## YScB2O6 in R-3, temperature: 300
Boltzmann equation in the hybrid HSE06 results
average κ_L at 300 K (HSE06, BTE): 9.56 W m-1 K-1
smallest principal value of the HSE06 BTE lattice thermal conductivity tensor at 300 K: 8.45 W m-1 K-1
max/min LTC anisotropy at 300 K (DFT-HSE06 + BTE): 1.20
average phonon broadening relative to mode frequency at 300 K from the BTE with the HSE06 hybrid functional: 1.57 %
coherence (tunnelling) conductivity normalised to total κ_L at 300 K (HSE06 + BTE): 3.34 %

## FeKH4P4O14 in P-1
r²SCAN+U+rVV10 results
P 3p electron count per atom (filled states): 1.1
occupied P 3p band center relative to the valence band maximum: -5.45 eV
O 2p electron count per atom (filled states): 5.0
occupied O 2p band center relative to the valence band maximum: -2.90 eV

## Sc2Ge1.8Si0.2O7 in C2/m, substitutionally disordered alloy
r²SCAN results
avg. NN spacing (Ge–O): 1.75 Å
avg. NN spacing (Si–O): 1.63 Å

## bismuth niobate (BiNbO4) in Pnna
r²SCAN results
ΔH_f: -2.30 eV/atom

## Cu2CaGeSi in I4mm
r²SCAN results
plasma frequency ω_p: 5.94 eV
rms band velocity at the Fermi level: 8.78 ×10⁵ m/s
ρ_0 × λ: 12.4 ×10⁻¹⁶ Ω m²
minimum plasma energy ħω_p: 5.50 eV
maximum Drude plasma frequency: 6.75 eV
best-axis ρλ: 9.81 ×10⁻¹⁶ Ω m²

## lanthanum iron aluminum oxide La2FeAlO6 in I4/m, biaxial ε_∥ = +1.5%, (001) plane
HISS results
remark: not the ground state
max. atomic spin moment m_s: 4.198 Bohr magnetons
strain energy: 5.384 meV atom⁻¹
direction-averaged in-plane stress σ_ip (positive for tension): 4.920 GPa

## Fe9O10 in P-1
r²SCAN+U results
remark: without LO-TO splitting
ω_max(Γ): 547 cm^-1

## beryllium tin nitride BeSnN2 in Pna2_1
r²SCAN results
mean force-constant self-term for Be: 184 N/m
mean force-constant self-term for Sn: 381 N/m
mean force-constant self-term for N: 278 N/m

## PrSbO4 in P21/c
r²SCAN results
static dielectric constant κ: 15.1

## Mn-Zn compound MnZn in P4/mmm
r²SCAN results
volume per atom: 14.3 Å3/atom
measured: MnZn (Pm-3m): volume 14.47 Å³/atom (diffraction)

## V-Fe compound VFe5 in P4/mmm, neutral v_{Fe}, iron-rich environment, lattice site 1d at (x, y, z) = (0.5, 0.5, 0.5)
r²SCAN results
defect formation energy: 2.27 eV

## SnPtGe2As4 in I-42m, (112) slab
RPBE results
remark: relaxed again to a volume 13% larger than its try's
energy of hydrogen adsorption with the revised Perdew–Burke–Ernzerhof (RPBE) functional: -0.04 eV

## m-zirconium oxide, Ca_{Zr}–Ti_{Zr} center
r²SCAN results
remark: the host may rearrange around Ca_Zr–Ti_Zr(0)
(2-/0) defect level above the top of the valence band: 0.60 eV

## Hf-Ag-Ga compound HfAgGa in P-6m2
r²SCAN results
ΔH_f: -0.26 eV/atom

## LiRbBrCl in Cmcm
r²SCAN+rVV10 results
mean Bader effective charge Q_B of Rb: 0.85 e
mean Bader effective charge Q_B of Li: 0.90 e
mean Bader effective charge Q_B of Br: -0.87 e
mean Bader effective charge Q_B of Cl: -0.88 e

## thorium plutonium phosphide ThPuP2 in R-3m
r²SCAN results
partial DOS of Th 6d states at E_F per eV and Th atom: 0.13
partial DOS of Th 5f states at E_F per eV and Th atom: 0.097
partial DOS of Pu 6d states at E_F per eV and Pu atom: 0.17
partial DOS of Pu 5f states at E_F per eV and Pu atom: 0.40
partial DOS of P 3p states at E_F per eV and P atom: 0.040